Calculated properties

According to HSE06, MgTi2O10P2 (space group P2_1/c) has a theoretical band-gap energy of 5.07 eV. When it is measured, the band gap is 3.37 eV (powder, diffuse reflectance). At the rev-vdW-DF2 level, a freestanding sheet of ordered W0.5Mo0.5O3 (space group Amm2) (2 ML) shows a cleaving energy of 0.30 J/m2. At the PBE+D3(BJ) level, AlIn2PSb2 (space group I-4m2) (using the Ga2AlPSb2 cell parameters) shows a theoretical band-gap energy of 0.73 eV. According to r²SCAN, Na2IrHF6 (space group C2/m) has a formation energy of -2.13 eV atom⁻¹. At the PBEsol level, neutral Vac(Ru) (next to 4 Pt and 8 Ru) in PtRu2 (space group R32) (24-atom supercell, Pt-rich conditions) shows a defect formation enthalpy ΔHf of 1.80 eV. According to PBE, FeHfB2O6 (space group R-3) has a crystallographic density Dx of 5.68 g cm⁻³, a formation energy with respect to competing phases of 62 meV/atom and a cohesive energy (E_coh) of 6.64 eV atom⁻¹. At the PBE+U level, SrVGeO5 (space group C2/c) shows a magnetic moment of 0.12 μB/atom. According to PBEsol, Reuss's bound at 300 K, Yb2Ge (space group Fm-3m) has a Reuss lower bound on the bulk modulus at T = 300 K from GGA-PBEsol of 42.5 GPa.